Computed values

Q: What does r²SCAN give for Ag2MgSiO4 (space group I-4, tetragonal) (at 6 GPa)?
A: The V/N is 12.3 Å³ per atom.

Task: estimate the r²SCAN result for Ca2AgSn5 (space group I-42m).
Answer: V/N 26.1 Å³ per atom

Q: What does HSE06+D3 give for gamma-GaSe (space group R3m) (at 3 GPa)?
A: The V/N is 22.8 Å³ per atom.
Experimentally, GaSe (P63/mmc) at ambient pressure has a volume of 24.24 Å³/atom (diffraction).

Task: estimate the HSE result for GaAl2P3 (space group Cc) (+2% uniaxial strain along [100]).
Answer: V/N 20.6 Å³ per atom

Q: What does r²SCAN give for ordered Zr0.75Ti0.25O2 (space group I-42m, tetragonal)?
A: The V/N is 11.1 Å³ per atom.

Q: What does r²SCAN give for Ag2BeSnTe4 (space group I-4, tetragonal)?
A: The V/N is 30.3 Å³ per atom.

Q: What does SevenNet-0 (machine-learned potential) give for TbOF (space group P4/nmm)?
A: The V/N is 12.2 Å³ per atom.

Q: What does r²SCAN give for Ti9Cr4Ni (space group P63/mmc, hexagonal)?
A: The V/N is 15.6 Å³ per atom.